Simulation summary

| compound | space group | system | theory | remark | calculated band gap [eV] | observed |
|---|---|---|---|---|---|---|
| TiSiC₂ | P3m1 | +2% uniaxial strain along [0001], other dimensions held | PBEsol | - | 1.05 | - |
| ordered Ge₀.₅Si₀.₅O₂ (110) | C222₁ | 5.0 Å film | PBEsol | - | 4.31 | - |
| Pb₂ZnF₆ | P2₁/c | - | HSE06 | - | 5.89 | - |
| alpha-ZnP₂ | - | - | r2SCAN | - | 1.63 | band gap 2.22 eV (roughly, an indirect gap, at 4.2 K, by optical absorption, on a single crystal) |
| Li₃TaS₄ | P-43m | - | PBE | - | 3.21 | - |
| BaAu3 | Pm-3m | - | PBE | - | 0.00 | - |
| La₅LuO₉ | P3m1 | - | PBEsol | - | 3.65 | - |
| Ba₃W₂O₉ | P-3m1 | - | HSE06 | - | 4.18 | - |
| wurtzite InSb | P6₃mc | - | HSEsol | - | 0.43 | InSb (ZnS type, F-43m): band gap 0.17 eV (298 K) |
| Hg(SCN)₂ | C2/m | - | HSE06 | - | 3.44 | - |
| BeZnS₂ | P-4m2 | - | GW (G0W0@PBE) | - | 4.18 | - |
| NiSi₂ | Fm-3m | -3% uniaxial strain along [001], other dimensions held | r2SCAN | - | 0.00 | - |
| TmLuPtAu | F-43m | - | PBE | 4f levels left out | 0.00 | - |
| AlBNP | P3m1 | -1% biaxial strain in the (0001) plane | HSE06@PBE | - | 1.98 | - |
| Cr2OCl2 | Fddd | - | HSE06 | - | 3.99 | - |
| Tl₃TaS₄ | Pmn2₁ | - | r2SCAN | - | 2.33 | Tl3TaS4 (I-43m): band gap 2.7 eV (optical absorption edge) |
| Ba2TiO4 | Ama2 | - | HSE06 | - | 5.18 | - |
| Ag | - | -1.5% biaxial strain in the (001) plane | PBEsol | - | 0.00 | unstrained Ag (Fm-3m): band gap 0 eV (a metal, no gap) |
| Sn7ZnO8 | Pmm2 | -1.5% biaxial strain in the (001) plane | PBE+D3(BJ) | - | 0.51 | - |
| Gd₂InGe₂ | P4/mbm | - | r2SCAN | - | 0.00 | - |
| InIr2NbS6 | R3 | - | HSE06 | - | 1.04 | - |
| UMoC2 | Pnma | - | PBE | - | 0.00 | - |
| K₆HgCl₈ | Fm-3m | - | HSE06 | - | 4.14 | - |
| ScOF | Pca2₁ | - | DD-r2SCANH | - | 7.81 | - |